{"formula": "ZnHg₄Se₄Te", "sg": "#44", "xc": "optPBE-vdW", "volume [Å^3/atom]": 31.0}
{"formula": "InAg₂F₆", "sg": "#14", "xc": "r2SCAN", "remark": "has imaginary modes", "most negative phonon frequency [cm⁻¹]": -35}
{"formula": "cubic PtAl(100)/tetragonal AgInS₂(110)", "xc": "r2SCAN+rVV10", "d_min (film–substrate) [Å]": 2.29, "interface dipole (ID) [eV]": -0.751}
{"formula": "PdGeO₄", "sg": "#12", "case": "oxygen-site vacancy, site 4i at 0.11 0 0.38", "xc": "DD-RSH-CAM", "remark": "further charges may be stable", "(2+/+) double donor level above the valence band [eV]": 0.53, "(2+/+) double donor level below the conduction band [eV]": 3.55, "(+/0) donor level above the valence band [eV]": 2.45, "(+/0) donor level below the conduction band [eV]": 1.63}
{"formula": "CuP₁₀", "sg": "#2", "xc": "r2SCAN+rVV10", "volume [Å^3/atom]": 20.2}
{"formula": "Ag₂PdSr₂", "sg": "#12", "xc": "r2SCAN", "ΔHf [eV atom⁻¹]": -0.38}
{"formula": "Sc₂Te₃O₉", "sg": "#62", "xc": "r2SCAN", "volume [Å^3/atom]": 14.1, "lab value": "Sc2Te3O9 (P21/c): volume 14.97 Å³/atom (298 K, diffraction)"}
{"formula": "SnNi₂Te₃", "sg": "#164", "xc": "r2SCAN+rVV10", "volume [Å^3/atom]": 22.3}
{"formula": "Ag₂BaF₅", "sg": "#12", "xc": "r2SCAN+rVV10", "principal component of the electric field gradient at the silver site [×10²¹ V/m²]": -4.88, "Ag quadrupolar asymmetry parameter ηQ": 0.53, "principal component of the electric field gradient at the barium site [×10²¹ V/m²]": 1.67, "Ba quadrupolar asymmetry parameter ηQ": 0.40, "magnitude of CQ(Ba) [MHz]": 9.51, "highest ν_NQR(Ba) [MHz]": 4.88}
{"formula": "Ga₈FeLu₂", "sg": "#123", "xc": "r2SCAN", "ΔHf [eV atom⁻¹]": -0.41}
{"formula": "Tl₁₈ZnNa₁₄K₆", "sg": "#200", "xc": "r2SCAN", "DOS at EF with SOC [per eV per atom]": 0.015}
{"formula": "NbS₃", "sg": "#14", "case": "hydrogen in an interstitial position, in the growth that favours it most", "xc": "r2SCAN+rVV10 with HSE06 band edges", "E_f(q = 0, EF = E_VBM) [eV]": 1.46, "E_f(q = -1, EF = E_VBM) [eV]": 2.24}
{"formula": "La3PSe2", "sg": "C2/m", "xc": "r2SCAN+rVV10", "DOS at the Fermi level [per eV per atom]": 0.42}
{"formula": "La₈GeSe₃S₄", "sg": "#166", "case": "(101̄1) facet, top layer Se₂S₂, then 4 La", "xc": "r2SCAN+rVV10", "electron work function [eV]": 5.56}
{"formula": "Al₂Ni₄HfSc", "sg": "#187", "xc": "HSEsol", "volume [Å^3/atom]": 14.0}
{"formula": "Ca4BiO(PO4)3", "sg": "P21/m", "xc": "r2SCAN", "DOS effective mass md* of the conduction band [mₑ]": 2.0, "effective density of states in the conduction band at 300 K [cm⁻³]": 7e+19, "energy of the next conduction band above the lowest one [eV]": 0.20, "hole mass [mₑ]": 2.3, "effective hole mass for density of states calculations [mₑ]": 4.6, "effective density of states in the valence band at 300 K [cm⁻³]": 2.5e+20}
{"formula": "Bi₉Cd₄Sr₉", "sg": "#55", "case": "+1% biaxial strain in the (010) plane", "xc": "MACE-MPA-0 (machine-learned potential)", "E_strain [meV atom⁻¹]": 1.204, "mean in-plane stress σ∥ (positive = tensile) [GPa]": 0.528}
{"formula": "Bi₄GeSe₇", "sg": "#164", "xc": "r2SCAN+rVV10", "theoretical density [g cm⁻³]": 7.24, "decomposition energy (negative if stable) [meV atom⁻¹]": 16, "cohesive energy (E_coh) [eV atom⁻¹]": 3.14}
{"formula": "Pd₄Ti", "sg": "#87", "case": "(110) facet, 13.1 Å film", "xc": "vdW-DF-cx", "electron work function [eV]": 4.37}
{"formula": "Y₄Te₃Se₄", "sg": "#12", "xc": "r2SCAN+rVV10 shifted to the HSE06 gap", "n (E ∥ b, λ = 589 nm)": 2.98, "refractive index for 589 nm light polarised at an angle of 52° to the a-axis": 3.03, "n(589 nm) at 37° from c": 3.41}
{"formula": "AgIn3Sb2Te2", "sg": "P-4m2", "xc": "r2SCAN+rVV10", "theoretical VBM–CBM gap [eV]": 0.07}
{"formula": "Al₇CrTi₂₄", "sg": "#187", "case": "double counting: fixed, bands: pbesol, kelvin: 600", "xc": "PBEsol+DMFT at 600 K with a fixed double counting", "magnetic-ion character at the poorer band edge in DMFT, set to 0 if gapless or if a wide band determines the gap [%]": 0.00}
{"formula": "CoCsS₂", "sg": "#71", "case": "-2.4% uniaxial strain along [001]", "xc": "r2SCAN", "lowest Γ-point phonon frequency excluding acoustic modes (imaginary reported as negative) [cm⁻¹]": 20.31}
{"formula": "Ga₃InSbAs₃", "sg": "#1", "case": "on the lattice of InAl3SbAs3", "xc": "PET-OMat-S (machine-learned potential)", "GH [GPa]": 30.91, "VRH-averaged elastic modulus E [GPa]": 77.86, "VRH Poisson's ratio": 0.260, "isotropic aggregate VP [km s⁻¹]": 4.259, "shear sound speed (polycrystalline) [km s⁻¹]": 2.427, "θD from the mean sound velocity [K]": 269.3}